Simulation summary

hexagonal TaGa<sub>2</sub> (No. 191) by DFT (PBEsol) (remark: without LO-TO splitting) => maximum zone-center phonon frequency (no LO-TO splitting) 212 cm^-1
2H-AlN, at 5 GPa by DFT (PBEsol) (remark: without LO-TO splitting) => maximum zone-center phonon frequency (no LO-TO splitting) 734 cm^-1 [experiment: AlN (F-43m): highest zone-centre phonon = 646 cm⁻¹ (film, infrared spectroscopic ellipsometry)]
tetragonal MgBeF<sub>4</sub> (No. 82) by r2SCAN meta-GGA (remark: without LO-TO splitting) => maximum zone-center phonon frequency (no LO-TO splitting) 811 cm^-1
KHfF5 (C2/c) by r2SCAN meta-GGA (remark: without LO-TO splitting) => maximum zone-center phonon frequency (no LO-TO splitting) 601 cm^-1
tetragonal Na<sub>2</sub>SrTa<sub>2</sub>O<sub>7</sub> (No. 139) by r2SCAN meta-GGA (remark: without LO-TO splitting) => maximum zone-center phonon frequency (no LO-TO splitting) 809 cm^-1
zinc-blende GaSb, +2% biaxial strain in the (001) plane by PET-MAD-S 1.6 (machine-learned potential) (remark: without LO-TO splitting) => maximum zone-center phonon frequency (no LO-TO splitting) 215 cm^-1 [experiment: GaSb (F-43m): highest zone-centre phonon = 226 cm⁻¹ (by Raman scattering, on a bulk sample)]
krutaite (CuSe<sub>2</sub>) by DFT (PBEsol) (remark: without LO-TO splitting) => maximum zone-center phonon frequency (no LO-TO splitting) 247 cm^-1
trigonal WGeC<sub>2</sub> (No. 156) by PET-OMAD-S (machine-learned potential) (remark: without LO-TO splitting) => maximum zone-center phonon frequency (no LO-TO splitting) 675 cm^-1